AuAsO4 (C2/c), at 300 K; r²SCAN; lattice thermal conductivity 8.6 W/(m K); isotopically pure lattice thermal conductivity 8.6 W/(m K); lattice thermal conductivity in 100 nm grains 5.4 W/(m K); lattice thermal diffusivity 4.4 mm²/s; isochoric heat capacity 1.94 MJ/(m³ K); heat capacity weighted anharmonic linewidth percent of frequency 1.5
tetragonal CaBiSe2F (P4/nmm, tetragonal), 300 K; r2SCAN+rVV10; lattice thermal conductivity (a) 3.5 W/(m K); lattice thermal conductivity (b) 3.5 W/(m K); lattice thermal conductivity (c) 0.72 W/(m K)
rhombohedral Eu2BN2Br (R-3m, rhombohedral), 300 K; r²SCAN; lattice thermal conductivity 4.7 W/(m K); isotopically pure lattice thermal conductivity 4.8 W/(m K); lattice thermal conductivity in 100 nm grains 3.6 W/(m K); lattice thermal diffusivity 2.9 mm²/s; isochoric heat capacity 1.61 MJ/(m³ K); heat capacity weighted anharmonic linewidth percent of frequency 1.8
LuN (Fm-3m), at 300 K; r²SCAN; lattice thermal conductivity 32 W/(m K); isotopically pure lattice thermal conductivity 32 W/(m K); lattice thermal conductivity in 100 nm grains 20 W/(m K); lattice thermal diffusivity 13 mm²/s; isochoric heat capacity 2.57 MJ/(m³ K); heat capacity weighted anharmonic linewidth percent of frequency 1.3
tetragonal RbKNa2S2 (P4mm, tetragonal), 300 K; r2SCAN+rVV10; lattice thermal conductivity (a) 1.9 W/(m K); lattice thermal conductivity (b) 1.9 W/(m K); lattice thermal conductivity (c) 1.3 W/(m K)
V3OF5 (C2/m), at 600 K; r2SCAN+U; lattice thermal conductivity 4.5 W/(m K); isotopically pure lattice thermal conductivity 4.5 W/(m K); lattice thermal conductivity in 100 nm grains 4.0 W/(m K); lattice thermal diffusivity 1.4 mm²/s; isochoric heat capacity 3.32 MJ/(m³ K); heat capacity weighted anharmonic linewidth percent of frequency 3.6
orthorhombic Ca2RuO4 (Pbca, orthorhombic), 300 K; r²SCAN; lattice thermal conductivity 6.7 W/(m K); isotopically pure lattice thermal conductivity 6.8 W/(m K); lattice thermal conductivity in 100 nm grains 4.7 W/(m K); lattice thermal diffusivity 2.6 mm²/s; isochoric heat capacity 2.59 MJ/(m³ K); heat capacity weighted anharmonic linewidth percent of frequency 1.9 [measured: thermal conductivity = 1.8 W/(m K) (single crystal, along c, 295 K, time-domain thermoreflectance)]
rock salt MnSe, 300 K; r²SCAN; lattice thermal conductivity 4.7 W/(m K); isotopically pure lattice thermal conductivity 4.8 W/(m K); lattice thermal conductivity in 100 nm grains 3.3 W/(m K); lattice thermal diffusivity 2.4 mm²/s; isochoric heat capacity 2.01 MJ/(m³ K); heat capacity weighted anharmonic linewidth percent of frequency 3.7
tetragonal LaYO2Te (I4mm, tetragonal), 600 K; r²SCAN; lattice thermal conductivity (a) 3.3 W/(m K); lattice thermal conductivity (b) 3.3 W/(m K); lattice thermal conductivity (c) 1.1 W/(m K)
double perovskite Ba2YOsO6, 300 K; r²SCAN; lattice thermal conductivity 7.0 W/(m K); isotopically pure lattice thermal conductivity 7.1 W/(m K); lattice thermal conductivity in 100 nm grains 5.1 W/(m K); lattice thermal diffusivity 3.0 mm²/s; isochoric heat capacity 2.32 MJ/(m³ K); heat capacity weighted anharmonic linewidth percent of frequency 1.4
monoclinic MnGe2F6 (P21/c, monoclinic), 300 K; r2SCAN+U; lattice thermal conductivity 1.1 W/(m K); isotopically pure lattice thermal conductivity 1.1 W/(m K); lattice thermal conductivity in 100 nm grains 0.98 W/(m K); lattice thermal diffusivity 0.49 mm²/s; isochoric heat capacity 2.18 MJ/(m³ K); heat capacity weighted anharmonic linewidth percent of frequency 6.9
monoclinic CaMg3Si4O12 (C2, monoclinic), 300 K; r²SCAN; lattice thermal conductivity 5.9 W/(m K); isotopically pure lattice thermal conductivity 5.9 W/(m K); lattice thermal conductivity in 100 nm grains 4.4 W/(m K); lattice thermal diffusivity 2.4 mm²/s; isochoric heat capacity 2.50 MJ/(m³ K); heat capacity weighted anharmonic linewidth percent of frequency 1.4